Ag2(SH)Cl in P4mm was studied in r2SCAN+rVV10, where its mean electron effective mass equals 0.36 electron masses.
Ba3Sc2O5Se in P4/mmm was studied in r2SCAN meta-GGA, where its strongest infrared line equals 291 cm-1, its strongest infrared line's intensity equals 4412 km/mol, its total infrared intensity equals 10109 km/mol and its highest polar longitudinal frequency equals 778 cm-1.
Within r2SCAN+U, Ni2Fe3Cr(PO4)6 in R3 is found to have an effective density of valence states at 300 K of 1.7e+20 per cm³, a distance to the next valence band of its spin of 0.01 eV and a distance to the valence top of the other spin of 0.07 eV.
Within r2SCAN meta-GGA, the (103) surface of La3Nb2N5Se2 in I4/mmm (ending in half a plane of La over Se) is found to have an outer atoms move out from slab middle (La) of -0.44 Å.
ZnBe4Te5 in I-4m2 (temperature: 300) was studied in Boltzmann equation in r2SCAN+rVV10, where its mean lattice thermal conductivity in r2SCAN with dispersion forces at 300 K equals 26.1 W/(m K), its lattice thermal conductivity in its worst direction at 300 K by the Boltzmann equation in r2SCAN equals 15.15 W/(m K), its ratio of the best direction's lattice thermal conductivity to the worst's at 300 K by the Boltzmann equation in r2SCAN equals 2.08, its mean width of the phonons, as a share of their frequency, at 300 K by the Boltzmann equation in r2SCAN equals 0.40 % and its share of the lattice thermal conductivity that is tunnelling between modes at 300 K by the Boltzmann equation in r2SCAN equals 0.30 %.
Within r2SCAN+rVV10, osmium oxide pentafluoride in Pnma is found to have an electron mass (along b) of 10 m_e, an electron mass (along c) of 12 m_e and an electron mass (along a) of 16 m_e.
wurtzite beryllium sulfide was studied in HSE06+D3, where its formation energy equals -1.2 eV per atom. Experiment gives BeS (F-43m) a formation enthalpy of -233 kJ/mol, or -1.21 eV/atom (298 K, thermochemical tables).
Within r2SCAN+U, ZnV2O4 in I41/a is found to have a bulk modulus of 188 GPa.